Calculated properties

Compound, Space group, Case, experiment, Method, Remark, Result
Zr3Rh2PdZnAl2, Amm2, -, -, r2SCAN, -, unscreened Drude ħω_p 3.26 eV; smallest eigenvalue of the unscreened plasma frequency tensor 2.16 eV; energy of the lowest-lying plasmon 15.56 eV; percentage of solar radiation absorbed by an opaque slab 42 %; luminous transmittance T_lum for a 10 nm thin film 17 %; width of the hyperbolic frequency range 0.00 eV
"α-FeSi2 on Si(001), with segregated Ga", -, -, -, r2SCAN with HSE06 band edges, this method failed its lab check, electron barrier height 0.73 eV; hole barrier height 0.39 eV
YOAt, P4/nmm, -, -, r2SCAN+rVV10, -, "ab-plane hole mass 0.38 m_e; m*_h,∥c 4.3 m_e"
GaNb2Ta, P4/mmm, -, -, r2SCAN, -, cell volume per atom 17.2 Å^3/atom
RbCrS2, R3m, -, -, MS-PBEl, -, calculated E_gap 1.94 eV
AlZnPt2Ba, I-4m2, -, -, r2SCAN, -, main component V_zz of the EFG tensor at Ba 3.91 ×10²¹ V/m²; Ba quadrupolar asymmetry parameter η_Q 0.00; magnitude of the Ba quadrupole coupling constant 22.3 MHz; highest-frequency Ba NQR line 11.2 MHz; main component V_zz of the EFG tensor at Zn 2.12 ×10²¹ V/m²; Zn quadrupolar asymmetry parameter η_Q 0.00
stannite-type ZnCu2SiS4, -, -, -, "r2SCAN, of the electrons alone, at long wavelengths", -, birefringence 0.079; refraction index 2.599
ErCdGa, P-62m, -, -, r2SCAN, -, ρ × λ (worst axis) 137 ×10⁻¹⁶ Ω m²
Zn5Pt6Pd, Immm, -, -, r2SCAN, -, Bader partial charge averaged over Pd sites -0.05 e; Bader partial charge averaged over Pt sites -0.56 e; Bader partial charge averaged over Zn sites 0.69 e
P63/mmc V2AlC(0001) on Fm-3m ZrN(100), -, -, -, r2SCAN+rVV10, -, work of separation (WoS) 2.82 J/m^2; smallest cross-interface atomic separation 2.30 Å; contact potential difference Φ(V2AlC) − Φ(ZrN) 2.76 eV
Cd2Sn2As3P, C2, at 300 K, -, r2SCAN+rVV10, -, frequency at which the normalised accumulated lattice thermal conductivity reaches 50% 31 cm-1; frequency at which the normalised accumulated lattice thermal conductivity reaches 90% 73 cm-1
MnAuZn2, I4/mmm, -, -, r2SCAN, -, Bader partial charge averaged over Mn sites 0.70 e; Bader partial charge averaged over Au sites -1.10 e; Bader partial charge averaged over Zn sites 0.20 e
Bi2CoHf6, P-62m, -, -, r2SCAN, -, 1D u_rms(Hf) at 0 K 0.032 Å; 1D u_rms(Co) at 0 K 0.045 Å; 1D u_rms(Bi) at 0 K 0.029 Å
Sn3TaC, Pm-3m, -, -, PBEsol, -, wavenumber of the lowest-lying optical phonon at the Brillouin zone centre (negative if imaginary) -31.05 cm-1
TiFe2Rh, -, "(110) film, about 8 Å thick, with Mn for the outermost Fe", -, r2SCAN, doubtful, work function Φ 4.53 eV
rock-salt SnAs, Fm-3m, "(110) surface, ending in half a plane of SnAs over SnAs", -, r2SCAN, -, work function Φ 4.41 eV
Dy3Ag4Sn4, Immm, -, -, r2SCAN, -, electronic density of states at the Fermi level N(E_F) 0.21 per eV per atom
RuCaO3, R-3c, -, -, r2SCAN, -, average ruthenium spin moment with its induced spin polarisation included 1.99 μ_B
Ni7Ge, Fm-3m, -, -, r2SCAN, -, d(log moment)/d(log volume) 1.07; bulk modulus of elasticity 210 GPa
CaFeCuC, P4/nmm, -, -, r2SCAN+SOC, -, magnetic anisotropy constant K -0.12 MJ/m³; MAE -0.043 meV per magnetic atom
NpLi2Br6, P-31m, -, -, r2SCAN+rVV10, -, magnetic moment 0.33 Bohr magnetons per atom
TiAg2Li2S4, C222, -, -, HSE12s+SOC, -, calculated smallest direct gap 3.179 eV; hole effective mass (harmonic mean over directions) 0.760 m_e
BaCsPS4, Pnma, -, -, r2SCAN+rVV10, -, density-of-states mass of conduction electrons 0.66 m_e; effective conduction band density of states (300 K) 1.4e+19 cm⁻³; energy difference between the first and second conduction bands 0.34 eV; m_h* 1.4 m_e; hole DOS effective mass 3.0 m_e; 300 K effective density of valence-band states N_V 1.3e+20 cm⁻³
GeSi7C8, P-3m1, -, -, r2SCAN, -, magnetic moment 0.00 Bohr magnetons per atom
W68Fe16Mo16 glass, -, -, -, r2SCAN, a learned potential made the glass; some cells are partly ordered, mass density ρ_m 15.9 g/cc
NbTlOBr4, C2, at p = 3 GPa, -, HSE06, -, calculated smallest direct gap 1.848 eV
InHf2C, R-3m, -, -, rMS-RPBEl, doubtful: it includes the strain energy of another functional's geometry, ΔE_f -0.75 eV per atom
Al6Ag3Ni2Co, Pm, -, -, PBEsol, -, magnetic moment 0.02 Bohr magnetons per atom
SiO2, R-3, -, "SiO2 (P42/mnm): bulk modulus 294 GPa (polycrystal, synchrotron X-ray P-V-T)", r2SCAN, -, linear pressure coefficient of E_g 164 meV/GPa; calculated band-gap deformation potential dE_g/d ln V -1.11 eV; calculated change in the smallest direct energy gap per unit volumetric strain -2.30 eV; bulk modulus of elasticity 6.7 GPa
Cu2SrF8, I422, -, -, r2SCAN, -, "3d-projected electron count per Cu site in the occupied bands 8.8; copper 3d band centre (filled states only, valence band top at zero) -2.07 eV; 2p-projected electron count per F site in the occupied bands 5.6; fluorine 2p band centre (filled states only, valence band top at zero) -2.02 eV"
AlTa2Zr, P4mm, -, -, r2SCAN, -, mean Bader basin volume V_Bader of Zr 16.5 Å³; mean Bader basin volume V_Bader of Ta 20.2 Å³; mean Bader basin volume V_Bader of Al 17.8 Å³
CdGa4Bi4Se, R3m, -, -, PET-OMat-S+D3(BJ) (machine-learned potential), -, wavenumber of the lowest-lying optical phonon at the Brillouin zone centre (negative if imaginary) 19.80 cm-1